Simulation summary

crystal	symmetry	case	theory	remark	result	experiment
Na8Si7O18	R-3m, #166	-	DFT-r2SCAN	-	electron density of states mass 0.47 m_e; effective density of conduction states at 300 K 8e+18 per cm³; distance to the next conduction band 2.19 eV; hole mass 7.6 m_e; hole density of states mass 14 m_e; effective density of valence states at 300 K 1.4e+21 per cm³	-
La2NiPaS5	Cmc21, #36	-	DFT-r2SCAN	-	field gradient Vzz (Ni) 3.57 ×10²¹ V/m²; field gradient's asymmetry (Ni) 0.44; quadrupole coupling size (Ni) 14.0 MHz; highest NQR line (Ni) 7.22 MHz	-
niobium pentaiodide	P21/c, #14	-	r2SCAN+rVV10	-	volume 37.9 Å³ per atom	NbI5 (P-1): volume = 37.95 Å³/atom (diffraction)
K4Eu2UGe4O16	P-1, #2	-	DFT-r2SCAN	-	elastic constant (C24) -5.5 GPa; elastic constant (C25) 4.8 GPa; elastic constant (C26) 1.2 GPa; elastic constant (C34) -5.1 GPa; elastic constant (C35) 3.6 GPa; elastic constant (C36) 5.6 GPa	-
Cd5S3Te2	R3m, #160	-	Stillinger-Weber (force field)	-	volume 28.2 Å³ per atom	-
Pb5HgSe6	C2/m, #12	-0.75% (001) biaxial strain	DFT-HSE06	-	theoretical smallest direct gap 1.217 eV; energy relative to the unstrained cell 0.713 meV/atom; mean in-plane stress, positive in tension -0.516 GPa	-
Ag2ScAlSe4	Pmn21, #31	-	r2SCAN+rVV10	-	field gradient Vzz (Al) 0.38 ×10²¹ V/m²; field gradient's asymmetry (Al) 0.67; quadrupole coupling size (Al) 1.34 MHz; highest NQR line (Al) 0.375 MHz	-
Ag3Au4Ge	I4/mmm, #139	-	DFT-r2SCAN	-	plasma frequency 6.14 eV; rms Fermi velocity 9.46 ×10⁵ m/s; resistivity times mean free path 13.0 ×10⁻¹⁶ Ω m²; lowest plasma frequency 5.34 eV; highest plasma frequency 6.50 eV; resistivity times mean free path along best axis 11.7 ×10⁻¹⁶ Ω m²	-
La5Ir2Au	I4/mcm, #140	-	DFT-r2SCAN	-	formation energy -0.73 eV per atom	-
C8H8Cl2N4Zn	Ccce, #68	-	r2SCAN+rVV10	-	energy above hull 248 meV/atom; cohesive energy 4.69 eV/atom; density 1.85 g/cm³	-
pyrite-type magnesium peroxide	-	-	SevenNet-0 (machine-learned potential)	-	formation energy -1.67 eV per atom	formation enthalpy = -622 kJ/mol (298 K)
(11-20)-oriented HfTaNb surface	P3m1, #156	7.0 Å thick film	DFT-HSE06	doubtful: it includes the strain energy of another functional's geometry	surface energy 2.20 J/m²	-
Be4SeO7	F-43m, #216	temperature: 450	DFT-r2SCAN	-	lattice thermal conductivity in its best direction at 450 K by the Boltzmann equation in r2SCAN 27.47 W/(m K); mean lattice thermal conductivity with one isotope of each element at 450 K by the Boltzmann equation in r2SCAN 27.83 W/(m K); share of the heat-carrying phonons' scattering that is by four-phonon collisions at 450 K by the Boltzmann equation in r2SCAN 8.1 %; free path beyond which half of the heat is carried at 450 K by the Boltzmann equation in r2SCAN 51.5 nm; lattice thermal conductivity along a at 450 K by the Boltzmann equation in r2SCAN 27.47 W/(m K); lattice thermal conductivity along b at 450 K by the Boltzmann equation in r2SCAN 27.47 W/(m K)	-
cesium tetraperoxotantalate	I-42m, #121	at T = 300 K	DFT-r2SCAN	-	frequency below which heat is carried (50%) 31 cm-1; frequency below which heat is carried (90%) 81 cm-1	-
(30-2)-oriented Hf2Ti3Si4 surface	P21/c, #14	-	DFT-r2SCAN	-	surface energy 2.26 J/m²	-
tetragonal zirconia-type HfO2(001) covered by Pt(111)	-	-	r2SCAN+rVV10	this method failed a lab check: a work of adhesion's change between two substrates	work of separation 1.38 J/m²; work of adhesion (at most twice the metal's surface energy) 1.38 J/m²; contact angle 110 degrees	-